r2SCAN meta-GGA predicts that SrCaZnAsP (Cmc21) has an E(VB) − E(VB−1) of 0.00 eV. r2SCAN with HSE06 band edges predicts that the point defect Li_Ca in monoclinic Ca4O5Sr (No. 12) (site 4i at 0.4 0 0.6) has a PL band width W(300 K) for electron capture by the 0 state of 0.61 eV. r2SCAN meta-GGA predicts that triclinic sodium orthotitanate (Na4TiO4) (No. 2) has a static dielectric constant ε0 of 6. r2SCAN meta-GGA predicts that trigonal Am6NiS14Si2 (No. 143) has a μ_0M_s of 0.80 T and a spin polarisation at the Fermi level of 100 %. r2SCAN+U gives rhombohedral Ag2CeCl6Cs (No. 148) a net magnetization of 0.1 μ_B/atom. r2SCAN+rVV10 and r2SCAN predicts that rhombohedral AlCuP2S6 (No. 146) has an αe of 0.558, an electron polaron binding energy Ep of 22 meV, an electron polaron mass of 0.38 m₀ and an effective LO phonon energy ħω_LO of 39 meV. r2SCAN meta-GGA gives rhombohedral Na3PSSe3 (No. 161) an E(VB) − E(VB−1) of 0.12 eV. r2SCAN meta-GGA predicts that a dilute Si dopant in tetragonal AlFe2Mn (No. 107) (remark: it replaces Al) has an enthalpy of solution at saturation of 0.26 eV and a misfit volume ΔV of -3.6 Å³ per solute atom. r2SCAN meta-GGA predicts that orthorhombic CuGe8Y4 (No. 25) has an unscreened free-carrier plasma energy ħω_p of 4.31 eV, a lowest principal unscreened plasma frequency of 1.57 eV, an energy of the lowest-lying plasmon of 15.50 eV, a negative of the ratio of the real to the imaginary part of the permittivity at 633 nm of 0.08, a solar absorptance of an opaque sample of 42 % and a visible light transmittance of a 10 nm film of 26 %. r2SCAN meta-GGA predicts that Zr2TaCo2 (Immm) has a second-order elastic constant C44 of 34.8 GPa, a second-order elastic constant C55 of 34.2 GPa and a second-order elastic constant C66 of 48.8 GPa. r2SCAN meta-GGA predicts that tetragonal EuPb6Y (No. 123) has a worst-axis ρ0λ of 13.9 ×10⁻¹⁶ Ω m². r2SCAN meta-GGA predicts that monoclinic C9CoKNi2ThY3 (No. 7) (remark: the crystal is unstable) has an energy released on reaction with solid magnesium of 0.10 eV per Mg atom. r2SCAN meta-GGA gives ZnB4O7 (Cmcm) a largest phonon frequency in the Brillouin zone of 1355 cm-1, a frequency of the uppermost LO branch as q → 0 of 1355 cm-1, a phonon band center of 656 cm-1, a Debye temperature from the first moment of the phonon density of states of 1259 K, a widest gap in the phonon density of states of 0 cm-1 and a zero-point energy (ZPE) of 122.0 meV per atom. DFT-LDA predicts that Sn7Se4Te3 (R3m) has a theoretical band-gap energy of 0.0 eV. HSE06 hybrid DFT predicts that monoclinic F6PbTe (No. 14) has a theoretical band-gap energy of 6.0 eV. r2SCAN meta-GGA predicts that Ca2NiPt4Si3 (P-4m2) has a N(EF) of 0.68 per eV per atom. r2SCAN meta-GGA predicts that tetragonal Ca2MgPt4Sb3 (No. 115) has an unscreened free-carrier plasma energy ħω_p of 4.45 eV, a lowest principal unscreened plasma frequency of 4.37 eV, an energy of the lowest-lying plasmon of 13.74 eV, a negative of the ratio of the real to the imaginary part of the permittivity at 633 nm of 0.32, a solar absorptance of an opaque sample of 44 % and a visible light transmittance of a 10 nm film of 43 %. r2SCAN meta-GGA gives the (10-10) surface of SrSbAsO6 (P312) (ending in 2 O over Sb, from the bulk band edges) a surface IP of 8.3 eV. r2SCAN meta-GGA predicts that rhombohedral Mg2Pt3Si2 (No. 160) has a N(EF) of 0.51 per eV per atom. HSE06 hybrid DFT predicts that the point defect Cr_Si in chalcopyrite magnesium silicon arsenide (1 in 16) has a theoretical widest band gap in the vicinity of the Fermi level of 1.185 eV, a theoretical HOMO-LUMO gap of 1.185 eV, a net spin magnetization integrated over the cell of 2 μ_B and a maximum local spin moment of 2.953 μ_B. In experiments on undoped MgSiAs2 (I-42d), the band gap is 1.83 eV. r2SCAN with HSE06 band edges gives crystalline Ni3Al on amorphous HfSiO4 (remark: a learned potential made the glass; doubtful) a barrier height ΦBp of 4.11 eV. r2SCAN+rVV10 with HSE06 band edges predicts that Fm-3m Ir(111) on P-3m1 HfS2(0001) (remark: this method failed a lab check: a barrier's change between two metals on one substrate) has a barrier height ΦBn of 0.317 eV and a barrier height ΦBp of 1.53 eV. r2SCAN meta-GGA predicts that cubic V3Zn (No. 223) has a maximum on-site magnetic moment of 1.17 μ_B, a μ_0M_s of 0.00 T, a magnitude of the spin polarisation P at the Fermi energy of 0.00 % and an energy of the lowest non-ferromagnetic order relative to the ferromagnetic state of -17.5 meV per magnetic atom. r2SCAN meta-GGA predicts that rhombohedral HgSTe4Zn4 (No. 160) (+1% uniaxial strain along [1-100]) (remark: without LO-TO splitting) has an ω_max(Γ) of 305 cm-1.